We ran r2SCAN on CuGa2AsS2 [I-4m2] and found that its crystallographic density Dx is 4.74 g cm⁻³, its energy relative to the most stable decomposition products is 39 meV/atom and its cohesive energy Ec is 3.65 eV per atom.
We ran r2SCAN on LaFeGa3 [Pm-3m] and found that its electric field gradient (EFG) Vzz at lanthanum nuclei is -0.34 ×10²¹ V/m², its La quadrupolar asymmetry parameter ηQ is 0.00, its unsigned quadrupole coupling constant (QCC) of La is 1.69 MHz, its highest zero-field quadrupole resonance frequency of the La nuclei is 0.362 MHz, its electric field gradient (EFG) Vzz at iron nuclei is 0.88 ×10²¹ V/m² and its Fe quadrupolar asymmetry parameter ηQ is 0.00.
We ran Stillinger-Weber (force field) on Cd2Hg5S7 [R3m] and found that its lowest zone-centre optic mode frequency (negative when imaginary) is 26.35 cm-1.
When Cs3UCl6 [P21/c] is calculated with r2SCAN+U, the bulk modulus is 14 GPa.
When a Mg0.75Hg0.25S/MgS heterostructure on GaAs(001) is calculated with HSE06 + SOC, the conduction-band offset (MgS minus Mg0.75Hg0.25S) is 1.02 eV, the valence-band offset (Mg0.75Hg0.25S minus MgS) is 0.639 eV, the computed bandgap of Mg0.75Hg0.25S is 2.88 eV and the computed bandgap of MgS is 4.53 eV.
When CaMg6Ag4 [P-6m2] is calculated with r2SCAN (remark: metallic, and in good metals electrons carry most of the heat), the Pugh ratio (K/G) is 3.18, the longitudinal wave speed cL is 4.12 km s⁻¹, the shear-wave speed cs is 1.94 km s⁻¹, the mean acoustic wave velocity is 2.18 km s⁻¹, the Debye temperature is 233 K and the minimum lattice thermal conductivity κ_min is 0.57 W/(m K).
When InSb is calculated with vdW-DF3-opt2, the aggregate shear modulus is 19.3 GPa, the polycrystalline elastic modulus E is 49.8 GPa, the isotropic Poisson ratio ν is 0.290, the single-crystal elastic constant C11 is 56.4 GPa, the single-crystal elastic constant C12 is 31.0 GPa and the single-crystal elastic constant C13 is 31.0 GPa. In experiments on it, the shear modulus is 22.1 GPa (isotropic average of measured elastic constants), the Young's modulus is 61.9 GPa (zincblende, isotropic polycrystal average), the Poisson's ratio is 0.27 (sphalerite), the C11 is 67.2 GPa (zincblende, 298 K) and the C12 is 36.5 GPa (cubic).
When La4GeSbN [Cmcm] is calculated with r2SCAN+rVV10, the resistivity × MFP, worst axis is 64.7 ×10⁻¹⁶ Ω m² and the current spin polarisation P is 9 %.
When TaNiCuAl [F-43m] is calculated with MACE-MPA-0 (machine-learned potential), the lowest zone-centre optic mode frequency (negative when imaginary) is 130.2 cm-1.
We ran r2SCAN on Cs5Au2O [Cmcm] and found that its volume is 53.4 Å3/atom.
We ran BEEF-vdW on MnWO4 [P-1] (cell parameters taken from CuWO4) and found that its net magnetization is 0.83 μ_B/atom.
We ran r2SCAN on MnNi9Ga2 [P4/mmm] and found that its DOS at EF is 0.57 per eV per atom.
When BaAuSi [Pmma] (on the lattice of SrAuSi) is calculated with r2SCAN, the electron-phonon coupling strength λ is 0.404 and the average distance an electron travels between collisions at 300 K is 8.948 nm.
When AgCd2GaS4 [I-42m] is calculated with r2SCAN, the high-frequency dielectric constant ε∞ (r2SCAN) is 5.81.
When LiYbPb [P-6m2] is calculated with r2SCAN, the bandgap calculated with spin–orbit coupling (SOC) is 0.00 eV.
When RbTlCdSe2 [C2/m] is calculated with r2SCAN+rVV10 shifted to the HSE06 gap, the refractive index at 589 nm nearly parallel to a* is 2.56, the b-axis refractive index at 589 nm is 2.65 and the n(589 nm) at 4° from c is 2.76.